Simulation summary

At the r²SCAN+rVV10 with HSE06 band edges level, Fddd TiSi2(010) on a P41212 SiO2(101) substrate (remark: this method failed a lab check: a barrier's change between two metals on one substrate) shows an electron barrier height of 2.38 eV and a hole barrier height of 5.18 eV.

According to HSE06, trigonal CaGeSeO6 in P312 has an optical dielectric constant of 3.26, a refractive index of 1.81, a birefringence δ of 0.165, a sub-bandgap reflectance of 0.082 and an α_el of 10.7 Å³ per formula unit.

According to r2SCAN, tetragonal ScZr4 in I4/m has an average net Bader charge per Sc atom of 1.16 e and an average net Bader charge per Zr atom of -0.28 e.

At the r²SCAN+rVV10 level, monoclinic PbInS2Br in P21/m shows a single-layer electron affinity of 3.93 eV, a monolayer thickness t (top to bottom atomic plane) of 6.14 Å, a repeat distance per layer in the bulk of 6.34 Å and a minimum interlayer atom–atom distance of 3.43 Å.

At the r²SCAN+rVV10 level, the cubic BaZrO3 (110) surface in Pm-3m shows an E_vac − E_VBM (semilocal DFT) of 6.33 eV and a surface electron affinity (semilocal DFT) of 2.60 eV.

According to r2SCAN, rhombohedral Na4In3RuO8 in R-3m has a net magnetization of 0.06 μB per atom.

At the r²SCAN+rVV10 level, the (010) surface of Te2SO7 in Pmn21 (ending in half a plane of O over S, 2 O, half a plane of O and 2 Te, from the bulk band edges) shows a surface electron affinity of 4.48 eV.

At the r²SCAN+U level, tetragonal Mg30CrSnO32 in P4/mmm shows an E_form of -2.89 eV atom⁻¹.

According to HSE06, Pt in place of Ti at the interface of TiN(001) on Si(001) (1.35×10¹⁴ per cm²) (remark: a coarse k-mesh; an idealized interface; the same calculation in r2SCAN failed its lab check) has an n-type SBH modulation by the interfacial dopant, relative to the undoped contact of 0.16 eV.

According to r²SCAN+rVV10, orthorhombic K2Ni3Se4 in Fddd has an atomic volume of 22.5 Å3/atom.

According to r2SCAN, hexagonal SmZn3P3 in P63/mmc has a m*_DOS (electrons) of 1.3 m_e, a conduction-band effective DOS at 300 K of 3.7e+19 per cm³, an energy distance from the lowest conduction band to the next of 0.00 eV, an effective mass of a hole (m*_h) of 0.43 m_e, a hole density-of-states effective mass of 0.71 m_e and a VB effective density of states at 300 K of 1.5e+19 per cm³.

According to r2SCAN, trigonal In7Zn2 in P-31m (remark: doubtful: it relaxed to a cell whose proportions differ from the given one's by over 8%) has an E_form of 0.06 eV atom⁻¹.

According to r2SCAN, the (102) surface of LiZnCo4Mo2N8 in P-42m has a specific surface energy of 1.47 J/m2.

According to r2SCAN, Mg2NbN3 in C2/c (at 300 K) has a frequency at 50% cumulative lattice thermal conductivity of 78 1/cm and a frequency at 90% cumulative lattice thermal conductivity of 225 1/cm.

According to r2SCAN, monoclinic La4MgNi2 in Cc has a resistivity–mean free path product along the worst axis of 42.3 ×10⁻¹⁶ Ω m².

At the r²SCAN+rVV10 with HSE06 band edges level, Mn substituting for La (MnLa) in monoclinic La4N2Se3 in C2/c (crystallographic site 8f, atomic coordinates (0.16, 0.42, 0.57)) (remark: further charges may be stable) shows a number of unpaired electrons in the +3 charge state of 1, a number of unpaired electrons in the +2 charge state of 2, a number of unpaired electrons in the +1 charge state of 3, a number of unpaired electrons in the 0 charge state of 4 and a number of unpaired electrons in the -1 charge state of 5.

At the r2SCAN level, cubic Ba4Au3Si20 in Pm-3n shows a rigidity modulus of 44.4 GPa, a modulus of elasticity of 114 GPa, a transverse contraction ratio of 0.28, a ρ_calc of 4.94 g/cc, a B of 85.2 GPa and a universal anisotropic index of 0.03.

According to HSE06, the hexagonal NaICl2 (11-20) surface in P63/mmc (thickness t = 10.9 Å) has an average nearest-neighbor distance of 2.617 Å, a geometric slab thickness excluding atomic radii of 8.997 Å and a smallest interatomic separation of 2.549 Å.

According to r²SCAN+rVV10, trigonal RbScSnBr6 in P312 has an average atomic basin volume of rubidium from Bader analysis of 29.4 Å^3, an average atomic basin volume of scandium from Bader analysis of 10.5 Å^3, an average atomic basin volume of tin from Bader analysis of 23.4 Å^3 and an average atomic basin volume of bromine from Bader analysis of 41.8 Å^3.

At the PBEsol+DMFT level, trigonal Co2Al2Si in P-3m1 (+2% strain along the [0001] axis, no transverse cell relaxation) shows a maximum dynamically screened moment of a d shell in the paramagnetic state of 0.121 μ_B, a largest instantaneous d-shell magnetic moment of 1.320 μ_B and a m*/m_band of 1.274.

According to r2SCAN, the tetragonal Ag2GaAlS4 (110) surface in I-4 (top layer S, then AgGa, from the bulk band edges) has a valence band maximum below the vacuum level of 6.23 eV.

At the r²SCAN+U level, α-CrPO4 shows a maximum spin moment within an atomic sphere of 2.44 μ_B and a ΔE (lowest non-altermagnetic order minus lowest altermagnetic order) of -2.6 meV per magnetic atom. In experiments on CrPO4 (Cmcm), the ordered moment is 2.55 μB (for Cr, 5 K, powder neutron diffraction).

At the HSE06 level, orthorhombic CaAuGa in Pnma (sheared by +5.4% between the [001] and [100] axes) shows a theoretical bandgap of 0.00 eV.

According to N12, orthorhombic CdSnPAs in I212121 has an E_form of -0.09 eV atom⁻¹.